DFT results

compound, symmetry, system, theory, result, experimental value
monoclinic Na6(C2)(CN2)2, C2/m, -, DFT (r2SCAN), formation energy -0.37 eV per atom, -
CoCrCl6, -, "sheet, uniaxial strain ε_xx = +2%, x ∥ shortest lattice vector", MACE-MPA-0 (machine-learned potential), "energy relative to the unstrained cell 0.630 meV/atom; uniaxial stress, positive in tension 0.338 N/m", -
tetragonal Mn2CuGa, P4/nmm, compare: mixture, LDA against the same mixture, energy in LDA above the mixture of its competing phases -59 meV per atom, -
rhombohedral CdGaI3, R-3, -, r2SCAN+rVV10, net magnetic moment 0.00 μB per atom, -
trigonal AlBPSb, P3m1, uniaxially strained by +1.6% along [0001], PBE0, computed smallest direct gap 2.810 eV, -
orthorhombic CdAlPS, Pmn21, -, r2SCANh, computed band gap 2.95 eV, -
"GaSb, doped with 10^20.6 cm⁻³ Zn, grown at 700 °C with anion share 0.73", -, -, HSE (33% exact exchange) defect energies in mass action, log10 of the holes per cm³ 20.57, -
monoclinic MnSi2O5, C2/c, bands: r2scan, constrained RPA (on r2SCAN's bands without spin), repulsion U in the frontier d bands by constrained RPA 5.8 eV; Hund's coupling J in the frontier d bands by constrained RPA 0.55 eV; ratio U/W of the frontier d bands by constrained RPA 2.59; ratio of the cost of moving an electron between two ions to its orbitals' spread by hopping 13.90, -
orthorhombic Ag5SbS4Cl2, Amm2, -, hybrid DFT (HSE06), computed band gap 1.74 eV, -
rhombohedral Tl2Mn(SeO3)2, R-3m, -, DFT (r2SCAN), computed band gap 2.30 eV, -
Ac2C2I, P3121, -, DFT-PBEsol, net magnetic moment 0.00 μB per atom, -
tetragonal NiSi3P4, I-42m, -3% (001) biaxial strain, PET-OMat-S+D3(BJ) (machine-learned potential), mean lattice thermal conductivity at 300 K 29.69 W/(m K); lattice thermal conductivity across the c axis at 300 K 29.68 W/(m K); lattice thermal conductivity along the c axis at 300 K 29.71 W/(m K); mean lattice thermal conductivity at 300 K with a single isotope of each element 30.44 W/(m K), "unstrained NiSi3P4 (I-42m): thermal conductivity = 10 W/(m K) (polycrystal, 300 K, PPMS thermal transport option)"